## Au3Nb2 [Fmmm, #69]
LDA results
theoretical band gap: 0.00 eV

## AlB2Cu2 [Cmmm, #65]
PET-OMat-S (machine-learned potential) results
energy of formation: 0.18 eV per atom

## Sc6P5 [C2/m]
r2SCAN results
interband ε2 (0.5 eV): 23
interband ε2 (0.75 eV): 16
interband ε2 (1 eV): 11
interband ε2 (1.25 eV): 6.7
interband ε2 (1.5 eV): 6.5
interband ε2 (2 eV): 14

## Hf5IrZn4 [P4/mmm, #123]
r2SCAN results
theoretical band gap: 0.00 eV

## Ag2Ba3O5Sc2Te2 [I4/mmm, #139]
r2SCAN results
density: 6.33 g/cm³
energy above competing phases: 19 meV/atom
cohesive energy: 5.31 eV/atom

## MgGeO3 [Pbca]
r2SCAN results
energy above hull: 6 meV/atom
cohesive energy: 5.17 eV/atom
density: 4.27 g/cm³
observed: MgGeO3 (ilmenite, R-3): density 4.97 g/cm³

## CsKSiSeS2 [C2/m]
r2SCAN+rVV10 results
rms displacement at 298 K (Cs, a): 0.168 Å
rms displacement at 298 K (Cs, b): 0.155 Å
rms displacement at 298 K (Cs, c): 0.172 Å
rms displacement at 298 K (K, a): 0.160 Å
rms displacement at 298 K (K, b): 0.205 Å
rms displacement at 298 K (K, c): 0.178 Å

## Ge2SSc3 [Immm, #71]
r2SCAN results
resistivity rise at 300 K: 0.37 % per K
resistivity at 77 K: 3.9 μΩ cm
resistivity of 8nm wire along best of three axes at 300 K: 35 μΩ cm
current weighted mean free path at 300 K: 7.7 nm
Drude lifetime at 300 K: 13 fs
electronic thermal conductivity by Wiedemann Franz at 300 K: 26 W/(m K)

## C10H6N2S2 [C2/c, #15]
r2SCAN+rVV10 results
gap slope with pressure: -158 meV/GPa
theoretical gap slope with log volume: 2.11 eV
theoretical least direct gap slope with log volume: 1.80 eV
hydrostatic bulk modulus: 13.4 GPa

## CuGeO5Sb [C2/c, #15]
r2SCAN results
energy above hull: 86 meV/atom
cohesive energy: 4.42 eV/atom
density: 5.90 g/cm³
formation energy with spin-orbit coupling: -1.353 eV/atom

## Ba3V2O8(01-12) (R-3m)/PdS2(001) (Pbca) heterojunction
r2SCAN+rVV10 with HSE06 band edges results
valence offset (film less substrate): -1.81 eV
conduction offset (film less substrate): 2.63 eV

## As4InLa2Rh3 [P-4m2, #115]
r2SCAN results
band centre from the Fermi level (filled shells, As 4p): -4.22 eV

## FeIrTaZn [F-43m, #216]
r2SCAN results
absorption of a small sphere in water (400 to 700 nm): 9.7 μm²/μm³
absorption of a small sphere in water (700 to 1350 nm): 5.7 μm²/μm³

## wolframite InO4Ta [P2/c, #13], hole carriers
r2SCAN with spin–orbit coupling results
highest power factor over relaxation time (300 K): 19 ×10¹⁰ W/(m K² s)
highest power factor over relaxation time (600 K): 32 ×10¹⁰ W/(m K² s)
highest power factor over relaxation time (900 K): 35 ×10¹⁰ W/(m K² s)

## MnRh3Sn4Sr2 [P-4m2, #115]
r2SCAN results
largest spin moment within a sphere: 3.96 μB

## Ga2O3 [Pbcn], electrons
r2SCAN with spin–orbit coupling results
highest power factor over relaxation time (300 K): 2.0 ×10¹⁰ W/(m K² s)
highest power factor over relaxation time (600 K): 5.6 ×10¹⁰ W/(m K² s)
highest power factor over relaxation time (900 K): 10 ×10¹⁰ W/(m K² s)

## AcF8Li2Pu [I-4, #82]
r2SCAN results
magnetisation: 0.35 T

## O8P2PbTc [C2/m, #12]
r2SCAN results
mean field temperature: 68 K
Curie Weiss temperature: -77 K

## CN2Ta6 [P-31m, #162]
r2SCAN results
field gradient Vzz (Ta): -19.4 ×10²¹ V/m²
field gradient's asymmetry (Ta): 0.21
quadrupole coupling size (Ta): 1484 MHz
highest NQR line (Ta): 316 MHz
field gradient Vzz (C): -0.03 ×10²¹ V/m²
field gradient Vzz (N): -0.09 ×10²¹ V/m²

## BiGaSn2 [R3m, #160]
r2SCAN+rVV10 results
volume: 27.4 Å³ per atom

## CoCu2O2S2Sr2 [I4/mmm, #139]
PBEsol results
net moment: 0.21 μB per atom

## Br8Ga2KNa [R-3, #148]
r2SCAN+rVV10 results
energy above hull: 7 meV/atom
cohesive energy: 2.96 eV/atom
density: 3.74 g/cm³

## La3Pd4Sn7 [C2/m, #12]
r2SCAN results
elastic constant (C44): 34.9 GPa
elastic constant (C55): 23.0 GPa
elastic constant (C66): 31.8 GPa
elastic constant (C15): -9.2 GPa
elastic constant (C25): 1.7 GPa
elastic constant (C35): 0.2 GPa

## Al4SiC4 [Pnnm]
r2SCAN results
volume: 11.1 Å³ per atom
observed: Al4SiC4 (P63mc): volume 11.20 Å³/atom (298 K, diffraction)